| Formula | Space group | Case | Method | Remark | Result | measured |
|---|---|---|---|---|---|---|
| WO$_{3}$ (tungstic oxide) | P4/nmm, tetragonal | +0.8% biaxial strain in the (001) plane | DFT (r2SCAN) | - | atomic volume 14.1 Å³/atom | unstrained WO3 (P4/nmm): volume = 13.83 Å³/atom (diffraction) |
| Ni$_{2}$AlSi | Fm-3m, cubic | - | DFT (r2SCAN) | - | heat of formation -0.54 eV/atom | - |
| AlBe2AgO4 | No. 164 | - | DFT (r2SCAN) | - | volumetric mass density 5.08 g/cm^3; signed distance to the hull of all other phases (positive above) 15 meV/atom; cohesive energy per atom 5.74 eV/atom | - |
| K2ClBr | R-3m | +0.75% biaxial strain in the (0001) plane | DFT (PBEsol) | - | atomic volume 32.6 Å³/atom | - |
| Cs$_{2}$PbO$_{3}$ | Cmcm, orthorhombic | - | DD-r2SCANH with spin-orbit coupling | - | theoretical bandgap 4.05 eV | - |
| RbBO$_{2}$ (rubidium metaborate) | R-3c, rhombohedral | - | GW (G0W0@r2SCAN) | - | theoretical bandgap 7.31 eV | - |
| HfW$_{2}$B$_{4}$ | Immm, orthorhombic | - | DFT (PBEsol) | - | atomic volume 10.0 Å³/atom | - |
| wurtzite InAs | P63mc | - | GFN1-xTB (tight binding) | - | lowest zone-center optical phonon frequency (negative if imaginary) 15.01 1/cm | - |
| Pd2GeAs | P-6m2 | - | DFT (r2SCAN) | - | theoretical bandgap 0.00 eV | - |
| RhSe$_{2}$ (rhodium diselenide) | P4$_{2}$/mnm, tetragonal | - | DFT (PBE) | - | lowest zone-center optical phonon frequency (negative if imaginary) -97.51 1/cm | - |
| Cs$_{2}$LiMoCl$_{6}$ | Imm2, orthorhombic | - | r2SCAN+U+rVV10 | - | magnetic moment per atom 0.00 Bohr magnetons per atom | - |
| Cs$_{2}$KNiO$_{4}$ | P2$_{1}$/m, monoclinic | - | r2SCAN+rVV10 | - | atomic volume 20.6 Å³/atom | - |
| delta-tungsten monocarbide | - | - | DFT (PBEsol) | - | volumetric mass density 15.81 g/cm^3; mean nearest-neighbour (NN) spacing 2.191 angstrom; lattice parameter a 2.898 angstrom; c lattice constant 2.828 angstrom; mean bond length between the W site and its 6 nearest neighbours 2.191 angstrom | density = 15.7 g/cm³ (simple hexagonal), a = 2.906, c = 2.839 Å (α, hexagonal) |
| Sc2Ni2Hg | Cmmm | - | DFT (r2SCAN) | - | volumetric mass density 7.96 g/cm^3; cohesive energy per atom 4.04 eV/atom; total DOS at the Fermi energy 0.67 per eV per atom | - |
| hexagonal niobium diboride | - | at 4 GPa | DFT (LDA) | - | N(E) within ~0.2 eV of E$_{F}$ 0.321 states/eV per atom; average Fermi velocity 8.605 10⁵ m/s | - |
| CuAu-ordered GaAs$_{0.5}$P$_{0.5}$ | - | - | GW (G0W0@PBE) | - | theoretical bandgap 1.31 eV | GaAs0.5P0.5 (alloy, F-43m): band gap = 2.0 eV (300 K) |
| Nb$_{6}$ZnTe | Pm-3, cubic | - | anisotropic Eliashberg theory in r2SCAN | - | superconducting transition temperature from anisotropic Eliashberg theory with the r2SCAN functional 12.1 K | - |
| AlBN$_{2}$ | P3m1, trigonal | -2.25% uniaxial strain along [1-100] | DFT (PBE) | doubtful | m$_{e}$* 0.47 m₀ | - |
| Ba$_{3}$GeO$_{5}$ | I4/mcm, tetragonal | - | DFT (r2SCAN) | - | magnetic moment per atom 0.00 Bohr magnetons per atom | - |
| ScAg$_{2}$ | I4/mmm, tetragonal | - | rSCAN | - | N(E) within ~0.2 eV of E$_{F}$ 0.365 states/eV per atom; average Fermi velocity 5.478 10⁵ m/s | - |
| TiTaGe$_{2}$ | R-3m, rhombohedral | - | DFT (r2SCAN) | - | N(E) within ~0.2 eV of E$_{F}$ 0.566 states/eV per atom; average Fermi velocity 4.251 10⁵ m/s; G$_{Hill}$ 60.07 GPa; aggregate Young's modulus Y (VRH) 157.3 GPa; C$_{11}$ 214.9 GPa; C$_{12}$ 80.46 GPa | - |
| chalcopyrite copper gallium selenide | - | - | DFT (PBE) | - | volumetric mass density 5.34 g/cm^3; signed distance to the hull of all other phases (positive above) -57 meV/atom; cohesive energy per atom 3.33 eV/atom; total DOS at the Fermi energy 0.00 per eV per atom | density = 5.56 g/cm³ (chalcopyrite), cohesive energy = 3.456 eV per atom (heat of atomization) |
| ZnHfF$_{6}$ | Fm-3m, cubic | - | DFT (r2SCAN) | - | heat of formation -3.50 eV/atom | - |
| Li8Se3S | Pm-3m | - | DFT (PBEsol) | - | bulk elastic modulus 37 GPa | - |
| LaRuH5 | Immm | - | r2SCAN's bands fitted to HSE06's (with spin-orbit coupling) | - | E$_{g}$ used (HSE06+SOC) 1.53 eV | - |
| BaAg$_{2}$GeSe$_{4}$ | I222, orthorhombic | - | r2SCAN+rVV10 | - | atomic volume 26.4 Å³/atom | volume = 26.44 Å³/atom (diffraction) |
| Ba$_{2}$BiAt | I4$_{1}$/amd, tetragonal | - | r2SCAN+rVV10 | - | magnetic moment per atom 0.00 Bohr magnetons per atom | - |
| AgPbO$_{2}$ | C2/m, monoclinic | - | hybrid DFT (HSE06) | - | theoretical lowest direct bandgap 1.49 eV | - |
| Na2Au3Si | R-3m | element: Si | a learned potential, harmonic, on a structure that the potential relaxed and DFT didn't | - | lowest zone-center optical phonon frequency (MLIP, imaginary shown as negative) 55 1/cm; ML-potential frequency of the top Gamma-point phonon excluding the LO shift 292 1/cm; minimum phonon frequency over cell-doubling q-points with a machine-learned interatomic potential (negative values denote imaginary frequencies) 42 1/cm; frequency of the most unstable phonon mode with a machine-learned interatomic potential (negative, or 0 if all modes are stable) 0 1/cm; maximum phonon frequency (machine-learning potential) 305 1/cm; first moment of the normalised phonon DOS from a machine-learned potential 135 1/cm | - |
| Li4H3F | P3m1 | - | DFT (r2SCAN) | - | static dielectric constant ε$_{0}$ 5.5 | - |
| Cd2TeSe | P-4m2 | - | DFT (PBE) | - | theoretical bandgap 0.37 eV | - |
| L12 TiRh$_{3}$ | - | - | DFT (LDA) | - | bulk elastic modulus 277 GPa | - |